Computed values

La1 Pt1 Sb1 (F-43m) by PBEsol → volume 25.8 Å³ per atom
Mn1 Ru3 (P6_3/mmc) by r2SCAN → volume 13.5 Å³ per atom
Hf0.75Cr0.25N (Fm-3m), randomly mixed alloy by r2SCAN → volume 11.1 Å³ per atom
Li4VCl6F (R3m) by r2SCAN+U → volume 21.5 Å³ per atom
zircon-type HfSiO4 by LDA → volume 10.5 Å³ per atom; vs experiment: volume = 10.73 Å³/atom (diffraction)
YNi2GeSb (I4mm) by r2SCAN → volume 17.6 Å³ per atom
As8 Sc7 Ti1 (Fm-3m) by r2SCAN → volume 20.0 Å³ per atom
C2 Ge5 Pb1 Si6 (R3m) by MACE-MPA-0 (machine-learned potential) → volume 19.7 Å³ per atom
LaMg2Ag2 (I4/mmm) by r2SCAN → volume 23.9 Å³ per atom
KLiZn3O4 (Cm), +0.5% biaxial strain in the (001) plane by PET-MAD-S 1.6 (machine-learned potential) → volume 12.3 Å³ per atom
Pd2 Sb1 Sn8 (P1) by r2SCAN → volume 26.1 Å³ per atom
erlichmanite (OsS2) by AM05 → volume 14.6 Å³ per atom; vs experiment: volume = 14.79 Å³/atom (diffraction)
CoPd11Si4 (Pm) by r2SCAN → volume 14.3 Å³ per atom
Au1 Cl3 Cs1 K3 (Pm-3m), (111) plane strained biaxially by +3% by PBEsol → volume 36.1 Å³ per atom
half-Heusler TiNiSb by r2SCAN+D4 → volume 17.1 Å³ per atom; vs experiment: volume = 16.87 Å³/atom (diffraction)
Rh2 Zn1 Zr1 (Fm-3m) by r2SCAN → volume 15.3 Å³ per atom